r²SCAN+rVV10 gives C6H16GaNO (No. 4) a mean atomic volume of 8.4 A^3/atom. In the lab, it shows a volume of 9.05 Å³/atom (153 K, diffraction).
SevenNet-0+D3(BJ) (machine-learned potential) gives CaZnOTe (No. 186) a mean atomic volume of 21.2 A^3/atom.
PBEsol+D3(BJ) gives Sn4C2TeSe (P-6m2) (at 6 GPa) a mean atomic volume of 18.1 A^3/atom.
r²SCAN gives O'3-NaNiO2 (C2/m) a mean atomic volume of 9.8 A^3/atom. Experiment gives it a volume of 9.98 Å³/atom (diffraction).
r²SCAN+rVV10 predicts that Zn3SnO5 (No. 194) has a mean atomic volume of 13.0 A^3/atom.
PET-OMat-S (machine-learned potential) gives ordered Ga0.6In0.4Bi (No. 119) (+1.6% biaxial strain in the (100) plane) a mean atomic volume of 37.2 A^3/atom.
HSE gives MoNi2P2 (No. 164) a mean atomic volume of 12.8 A^3/atom.
PET-OMAD-S (machine-learned potential) gives LaCu2Zn2 (No. 139) (+1% biaxial strain in the (110) plane) a mean atomic volume of 17.6 A^3/atom.